DFT results

According to HSE, Sn₂MnMgO₆ in #146 (remark: doubtful: it includes the strain energy of another functional's geometry) has a ΔEf of -1.95 eV atom⁻¹.
According to EAM (force field), Au₃Ni₅ in #65 has a G_VRH of 35.25 GPa, a Hill Young's modulus EH of 97.11 GPa, an isotropic Poisson ratio (VRH) of 0.377, a longitudinal sound velocity vl (polycrystalline) of 3.599 km s⁻¹, an isotropic aggregate VS of 1.597 km s⁻¹ and a Debye temperature derived from elastic moduli of 226.6 K.
According to r²SCAN with HSE06 band edges, Zr-site Al (Al_Zr) in wurtsalt ZrZnN₂ (in equilibrium with the phases into which the crystal would decompose) has a ΔEf(q = +1) with the Fermi energy at the VBM of 3.88 eV, a ΔEf(q = 0) with the Fermi energy at the VBM of 3.19 eV and a ΔEf(q = -1) with the Fermi energy at the VBM of 3.20 eV.
According to HSE, CrTi₂ in #63 (at 2 GPa) has a softest optical mode frequency at q = 0 (negative if unstable) of 103.1 cm^-1.
According to r²SCAN, the Ga₃NbZr₄(100) surface in #140 (terminated by Zr over Ga) has a Zr surface-atom displacement along the outward normal, referenced to the slab center of -0.17 Å.
According to GGA-PBEsol, Ca2Pd6Si in R-3m has a DOS within ~0.2 eV of EF of 0.241 states/eV per atom.
According to r²SCAN+SOC, hole transport in Bi₁₀O₂₄Se₃ in #5 (remark: The holes are so heavy that they may hop rather than move in bands, which the calculation assumes) has an absolute Seebeck coefficient S(T = 600 K) at doping level N = 1e+18 cm⁻³ of 767 uV/K, an absolute Seebeck coefficient S(T = 600 K) at doping level N = 1e+19 cm⁻³ of 569 uV/K, an absolute Seebeck coefficient S(T = 600 K) at doping level N = 1e+20 cm⁻³ of 370 uV/K and an absolute Seebeck coefficient S(T = 600 K) at doping level N = 1e+21 cm⁻³ of 173 uV/K.
At the r²SCAN level, Bi2Te3-type In₂Te₃ (at 0.5 GPa) shows a DOS within ~0.2 eV of EF of 0.221 states/eV per atom.
At the r²SCAN level, ZrCuSiAs-type ZnLaAsO shows a pressure derivative of the highest mode frequency of 3.7 cm-1/GPa, a Grueneisen coefficient of the highest-lying vibrational mode of 0.63, a minimum mode Grüneisen parameter for frequencies at or above 50 cm-1 of 0.63 and a bulk modulus of 73 GPa.
According to rev-vdW-DF2, InMnNi₂ in #225 has a ΔEf of -0.08 eV atom⁻¹. As measured, it has a formation enthalpy of -98 kJ/mol (by direct reaction calorimetry).
According to r²SCAN+rVV10, Sr2MgBiSb in Cmc21 (at 300 K) has an upper cut-off frequency enclosing 50% of the integrated spectral thermal conductivity κ(ω) for 100 nm grains of 41 cm^-1 and an upper cut-off frequency enclosing 90% of the integrated spectral thermal conductivity κ(ω) for 100 nm grains of 96 cm^-1.
At the r²SCAN+U level, Ni₂ZnF₆ in #136 (at 600 K) shows a third- to second-order force ratio F3/F2 in percent at classical thermal displacements of 29, a four-phonon share of heat-carrying phonon scattering in per cent of 16 and a coherences' conductivity κC as a percentage of total lattice thermal conductivity of 15.
At the r²SCAN+rVV10 level, GaLaI₄ in #12 shows a La 5d electron count per atom (filled states) of 1.7, a La 4f electron count per atom (filled states) of 0.2, a La 4f-band center vs. VBM (occupied states) of -1.87 eV, a Ga 4s electron count per atom (filled states) of 2.0, a Ga 4s-band center vs. VBM (occupied states) of -3.45 eV and a Ga 4p electron count per atom (filled states) of 1.1.
According to r²SCAN+rVV10, ScLuO₂I₂ in #12 has a principal EFG component Vzz at the Lu site of 10.9 ×10²¹ V/m², an EFG asymmetry (Lu) of 0.36, a magnitude of CQ(Lu) of 918 MHz, a Lu NQR frequency ν_NQR (highest line) of 194 MHz, a principal EFG component Vzz at the Sc site of 4.43 ×10²¹ V/m² and an EFG asymmetry (Sc) of 0.33.
At the r²SCAN level, Nb₂ScSr₃O₉ in #164 shows a magnitude of CQ(Nb) of 1.37 MHz and a Nb NQR frequency ν_NQR (highest line) of 0.229 MHz.
According to GGA-PBEsol, WTa₂Hf₃N₆ in #156 (+3% uniaxial strain along [11-20], other dimensions held) has a calculated bandgap of 0.00 eV.
At the r²SCAN+rVV10 level, Pb₃SrI₈ in #166 shows an average partial charge on strontium by Bader partitioning of 1.53 e, an average partial charge on lead by Bader partitioning of 1.00 e and an average partial charge on iodine by Bader partitioning of -0.57 e.
At the r²SCAN level, Ho11In6Si4 in I4/mmm shows a Ho 5d electron count per atom (filled states) of 2.0, an occupied Ho 5d band center relative to the Fermi level of -1.86 eV, an In 5s electron count per atom (filled states) of 1.1, an occupied In 5s band center relative to the Fermi level of -5.58 eV, an In 5p electron count per atom (filled states) of 2.3 and an occupied In 5p band center relative to the Fermi level of -2.02 eV.
At the r²SCAN+rVV10 level, B-N-C-H glass (41 at.% N, 7 at.% C and 5 at.% H, balance B, 2.951 g/cm3) (remark: a learned potential made the glass; this method failed its lab check; its conductivities tend to be low) shows a 100 K thermal conductivity by the Allen-Feldman (AF) method of 0.453 W/m·K, a 150 K thermal conductivity by the Allen-Feldman (AF) method of 0.875 W/m·K, a 200 K thermal conductivity by the Allen-Feldman (AF) method of 1.31 W/m·K, a 250 K thermal conductivity by the Allen-Feldman (AF) method of 1.72 W/m·K, a 400 K thermal conductivity by the Allen-Feldman (AF) method of 2.58 W/m·K and a 500 K thermal conductivity by the Allen-Feldman (AF) method of 2.93 W/m·K.
According to r²SCAN, Zn₃Au₂Ba₃ in #63 has a CIELAB lightness L* of 82, a CIELAB a* (+ red, − green) of 0.00, a CIELAB b* of 9 and a metric chroma C*ab of 9.
At the r²SCAN+U level, MnFe₂P₃O₁₂ in #15 shows a bulk modulus B of 117 GPa.
At the r²SCAN level, Al₂Sr₂Si₃ in #12 shows a ratio of absorption cross-section to particle volume for a small sphere suspended in water at wavelengths of 400 to 700 nm of 9.6 μm²/μm³ and a ratio of absorption cross-section to particle volume for a small sphere suspended in water at wavelengths of 700 to 1350 nm of 4.0 μm²/μm³.
At the r²SCAN level, La5Pt2Ge5 in C2/m shows a La 5d electron count per atom (filled states) of 2.0, an occupied La 5d band center relative to the Fermi level of -2.34 eV, a La 4f electron count per atom (filled states) of 0.2, an occupied La 4f band center relative to the Fermi level of -1.50 eV, a Pt 5d electron count per atom (filled states) of 8.9 and an occupied Pt 5d band center relative to the Fermi level of -3.47 eV.
According to r²SCAN, Zn₁₂Cu₅Y₂ in #166 has a N(EF) of 0.36 per eV per atom.